DFT results

Within DD-RSH-CAM, Na3BrI2 (Cm, monoclinic) (Imm2-ordered) is found to have a calculated band gap of 6.48 eV. As in place of Si at the interface of MoSi2(110) on Si(111) (1.95×10¹⁴ per cm²) was studied in r²SCAN (remark: the contact is strongly strained; an idealized interface; this method failed its lab check), where its segregation energy (from the interior of Si) equals -0.57 eV, its segregation energy (from the interior of MoSi2) equals -1.21 eV and its partition energy (inside MoSi2 less inside Si) equals 0.65 eV. Within r²SCAN, Ca3Rh (Pnma, orthorhombic) is found to have a field gradient Vzz (Rh) of 3.95 ×10²¹ V/m² and a field gradient's asymmetry (Rh) of 0.21. Within r²SCAN, Li3CeBi2Se6 (C2/m, monoclinic) is found to have an other spins edge below the valence band top of 0.96 eV and an other spins edge above the conduction band bottom of 0.23 eV. B19 MoRh(001) surface (Pmma, orthorhombic) (Rh-terminated, with Mo beneath) was studied in r²SCAN, where its surface energy equals 2.33 J/m². MgNiMn3O8 (R-3m, rhombohedral) (for T = 600 K) was studied in r2SCAN+U, where its cubic forces at classical thermal displacements percent of harmonic equals 19, its four phonon percent of heat carrying phonons scattering equals 7 and its tunnelling percent of conductivity equals 7. Within r²SCAN, BaNiGa6 (P4/mmm, tetragonal) is found to have a mean Bader charge (Ba) of 1.15 e, a mean Bader charge (Ni) of -0.54 e and a mean Bader charge (Ga) of -0.10 e. Br on Se's site in RhSbSe (P213) was studied in DD-RSH-CAM (remark: further charges may be stable), where its transition level above valence band (+1/0) equals 0.96 eV and its transition level below conduction band (+1/0) equals 0.05 eV. C28H36S2 (P-1) was studied in r2SCAN+rVV10, where its energy above hull equals 75 meV/atom, its cohesive energy equals 4.74 eV/atom and its density equals 1.30 g/cm³. BeCu2SnTe4 (I-4) (-1.6% uniaxial strain along [100]) was studied in HSE06, where its calculated smallest direct gap equals 1.051 eV, its energy relative to the unstrained cell equals 1.052 meV/atom and its uniaxial stress, positive in tension equals -0.766 GPa. alpha-cristobalite-like CO2 (P4_12_12, tetragonal) was studied in r²SCAN, where its elastic constant C44 equals 205.3 GPa, its highest zone-centre vibration of the computed cell equals 1259 cm⁻¹, its Poisson's ratio (Hill average) equals 0.118, its longitudinal speed of sound in a polycrystal equals 10.23 km/s, its transverse speed of sound in a polycrystal equals 6.731 km/s and its elastic Debye temperature equals 1119 K. In experiments on CO2 (Pa-3), the Poisson's ratio is 0.26 (80 K), the longitudinal speed of sound is 2.9 km/s (80 K, sound velocity measurement by Yamashita and Kato) and the transverse speed of sound is 1.65 km/s (80 K, sound velocity measurement by Yamashita and Kato). In experiments on CO2 (solid, Pa-3), the Debye temperature is 140 K (calorimetric, from low-temperature heat capacity). V3O7 (C2/c, monoclinic) was studied in r2SCAN+U with independent particles and r2SCAN+U's gap, where absorption reaches 1 per μm (remark: 0.69 eV above the gap), where its photon energy at which absorption reaches 1 per μm equals 1.54 eV. Within r2SCAN shifted to the HSE06 gap, Cs2RbPaO4 (P2/m, monoclinic) is found to have an onset of direct absorption at 1 per μm of 4.28 eV, a calculated onset above band gap of 0.77 eV, an onset of direct absorption at 10 per μm of 5.32 eV, a direct absorption at 589 nm of 0.00 per μm and an efficiency of an ideal solar cell 0.5 μm thick by direct absorption of 0.3 %. Within rSCAN, BaPdRuSi2 (I-4m2) is found to have a reflectance at 589 nm of 43.95 %, a refractive index at 589 nm of 2.775, an extinction coefficient at 589 nm of 2.356, a refractive index at 193 nm of 1.760 and an extinction coefficient at 193 nm of 1.404. Within r2SCAN+DMFT at 600 K, Ba3MoTcO7 (Cmcm, orthorhombic) (double counting: following, bands: r2scan, kelvin: 600) is found to have a magnetic ions' share of the states at the poorer edge of the gap by DMFT, taken as 0 if there is no gap or a wide band sets it of 0.00 %. Ti2O3 (Immm, orthorhombic) (double counting: following, bands: r2scan, kelvin: 600) was studied in r2SCAN+DMFT at 600 K, paramagnetic, where its gap of the paramagnet by DMFT equals 0.0 eV, its paramagnet's largest lasting local moment along one axis by DMFT equals 0.28 μB and its largest instantaneous local moment along one axis by DMFT equals 1.31 μB. Experimentally, Ti2O3 (α, R-3c) has a band gap of 0.1 eV (approximate value).